First-principles data

When Sc4PbAsTe2 (space group P2/m, #10) is calculated with vdW-DF-cx, the volume per atom is 24 A^3/atom.
When Ca2Cu3Ge5 (space group Ibam) is calculated with r2SCAN, the volume per atom is 18 A^3/atom.
When CrAu5 (space group C2/m, #12) is calculated with PBEsol (remark: not the ground state), the volume per atom is 17 A^3/atom.
When Y5Sc3C2N2S4 (space group Cm, #8) is calculated with HSE06, the volume per atom is 17 A^3/atom.
When pyrophanite (manganese titanate) (space group R-3, #148) is calculated with r2SCAN, the volume per atom is 11 A^3/atom. Measurements on it find a volume of 10.89 Å³/atom (diffraction).
When KIn3Cl6 (space group P21/c, #14) is calculated with r²SCAN+rVV10, the volume per atom is 29 A^3/atom.
When Na2HfSnSe4 (space group P2/m, #10) is calculated with r²SCAN+rVV10, the volume per atom is 24 A^3/atom.
We ran r2SCAN on Sc3Ni2Ag (space group P4/mmm) and found that its volume per atom is 17 A^3/atom.
When CaZr(SO4)3 (space group R3c) is calculated with HSE06, the volume per atom is 16 A^3/atom.
We ran MACE-MPA-0 (machine-learned potential) on Zr2WSi2 (space group P4/mbm, #127) and found that its volume per atom is 17 A^3/atom.
When Rb2TlSbCl6 (space group P21/c, #14) is calculated with r²SCAN+rVV10, the volume per atom is 32 A^3/atom.
We ran SevenNet-0 (machine-learned potential) on VInF3 (space group Pm-3m, #221) and found that its volume per atom is 16 A^3/atom.
We ran CHGNet 0.3.0 (machine-learned potential) on wurtz-stannite MgCu2SiSe4 (under uniaxial strain of -0.5% in the [010] direction) and found that its volume per atom is 22 A^3/atom. As measured, unstrained MgCu2SiSe4 (Pmn21) has a volume of 21.98 Å³/atom (293 K, diffraction).
When NpIBrF (space group R3m, #160) is calculated with r²SCAN+rVV10, the volume per atom is 28 A^3/atom.
We ran r2SCAN on ZnNbF6 (space group P312, #149) (+1.6% (0001) biaxial strain) and found that its volume per atom is 13 A^3/atom.
We ran r²SCAN+U on SrLa3Co2Ti2O12 (space group C222, #21) and found that its volume per atom is 12 A^3/atom.
We ran r2SCAN on MgVRh4Ga2 (space group P4/mmm, #123) and found that its volume per atom is 14 A^3/atom.
When LaFeNi2 (space group P63/mmc) is calculated with r2SCAN, the volume per atom is 18 A^3/atom.
We ran r²SCAN+U on Li2NiMn3O8 (space group R-3m, #166) and found that its volume per atom is 10 A^3/atom.
When MoWO6 (space group P4mm, #99) (-3% (001) biaxial strain) is calculated with vdW-DF, the volume per atom is 15 A^3/atom.
When NbZn7 (space group Fm-3m, #225) is calculated with r2SCAN, the volume per atom is 15 A^3/atom.
When LBO (lithium triborate) is calculated with B3LYP, the volume per atom is 9 A^3/atom. In experiments on it, the volume is 9.09 Å³/atom (98 K, diffraction).
When Tl3CuTeSe (space group I213, #199) is calculated with HSE06+D3, the volume per atom is 33 A^3/atom.
We ran TM on Fe3Al (triiron aluminide) (space group Fm-3m, #225) and found that its volume per atom is 11 A^3/atom.
When Ba2ScInS5 (space group Cmc21, #36) is calculated with r²SCAN+rVV10, the volume per atom is 26 A^3/atom.
We ran r2SCAN on Rb5AgO2S (space group P4/mmm, #123) and found that its volume per atom is 32 A^3/atom.
We ran rev-vdW-DF2 on WSTe (space group P-3m1, #164) (+2.4% (0001) biaxial strain) and found that its volume per atom is 22 A^3/atom.
When Li3NbO4 (lithium orthoniobate) (space group I-43m, #217) is calculated with PET-OMAD-S (machine-learned potential), the volume per atom is 9 A^3/atom. Experiment gives it a volume of 9.30 Å³/atom (295 K, diffraction).
When K2U3O9 (space group P-3m1, #164) is calculated with r2SCAN, the volume per atom is 16 A^3/atom.
We ran PBEsol on YIn2Ga2N5 (space group Immm, #71) and found that its volume per atom is 12 A^3/atom.
When Fr3CeF7 (space group Cm, #8) is calculated with r²SCAN+U, the volume per atom is 26 A^3/atom.
We ran r2SCAN on LiBaMg2AlSi3O10F2 (space group P1) and found that its volume per atom is 12 A^3/atom.